Calculated properties

Ta14W [P42/mnm] was studied in r2SCAN, where its calculated band gap with spin-orbit coupling equals 0.00 eV.
Within r²SCAN's bands with HSE06's correction to the gap (with spin-orbit coupling), KSnSb [P63mc] (temperature: 600, carriers: electrons, doping: 19) is found to have a calculated band gap with spin-orbit coupling of 0.66 eV. When KSnSb (P63mc) is measured, the band gap is 0.54 eV (powder, diffuse reflectance).
orthorhombic Y₃TeO₇ [Cmcm] was studied in HSE06, where its calculated band gap with spin-orbit coupling equals 0.00 eV.
A random mixed crystal of AlAs₀.₉₂₃N₀.₀₇₇ [F-43m] was studied in HSE06, where its calculated band gap with spin-orbit coupling equals 1.81 eV, its calculated gap bowing equals 5.51 eV and its bowing with spin-orbit coupling equals 5.45 eV.
trigonal Sn₂Zn₂CaBa [P-3m1] was studied in HSE06, where its calculated band gap with spin-orbit coupling equals 0.00 eV.
trigonal NbTaTi [P3m1] was studied in r2SCAN, where its calculated band gap with spin-orbit coupling equals 0.00 eV.
A random alloy of CdGe0.125Si0.875P2 [I-42d] was studied in HSE06, where its calculated band gap with spin-orbit coupling equals 2.00 eV.
Within r2SCAN, cubic AlRuMnTa [F-43m] is found to have a calculated band gap with spin-orbit coupling of 0.00 eV.
Within HSE06, trigonal SnAl₂SrSi [P3m1] is found to have a calculated band gap with spin-orbit coupling of 0.00 eV.
Within HSE06, monoclinic Bi₂La₆Te₃Se [C2/m] is found to have a calculated band gap with spin-orbit coupling of 0.00 eV.
Within r2SCAN, hexagonal Au₂Pt₃Ba [P6/mmm] is found to have a calculated band gap with spin-orbit coupling of 0.00 eV.
Within HSE06, a random alloy of Sc2S1.9Se1.1 [Fddd] is found to have a calculated band gap with spin-orbit coupling of 1.63 eV, a calculated least direct gap of 1.75 eV, a calculated gap bowing of 0.32 eV and a bowing with spin-orbit coupling of 0.38 eV.
hexagonal Ir₁₂Sc₂P₇ [P-6] was studied in r2SCAN, where its calculated band gap with spin-orbit coupling equals 0.00 eV.
Within HSE06, a random mixed crystal of Cd₀.₅Sr₀.₅CN₂ [R-3m] is found to have a calculated band gap with spin-orbit coupling of 3.94 eV.
Within r2SCAN, tetragonal PdTaTi₂ [P4/mmm] is found to have a calculated band gap with spin-orbit coupling of 0.00 eV.
Within HSE06, hexagonal Ta₃CaS₆ [P6₃/mcm] is found to have a calculated band gap with spin-orbit coupling of 0.00 eV.
Y6PtTe3S2 [C2/m] was studied in HSE06, where its calculated band gap with spin-orbit coupling equals 0.00 eV.
Within r²SCAN+rVV10, tetragonal SnIn₉Te₆ [I4/m] is found to have a calculated band gap with spin-orbit coupling of 0.00 eV.
Y3Mg3PtAl2 [P-62m] was studied in r2SCAN, where its calculated band gap with spin-orbit coupling equals 0.00 eV.
monoclinic PtY₆As₂Se₃ [C2/m] was studied in r2SCAN, where its calculated band gap with spin-orbit coupling equals 0.00 eV.
MnAuTe2 [P21/m] was studied in r²SCAN+rVV10, where its calculated band gap with spin-orbit coupling equals 0.00 eV.
Yb3TlN [Pm-3m] was studied in r2SCAN, where its calculated band gap with spin-orbit coupling equals 0.00 eV.
Within HSE06, a random alloy of AgInSe1.25S0.75 [I-42d] is found to have a calculated band gap with spin-orbit coupling of 1.10 eV and a calculated gap bowing of 0.02 eV.
Hf3Ru2Ag [P4/mmm] was studied in r2SCAN, where its calculated band gap with spin-orbit coupling equals 0.00 eV.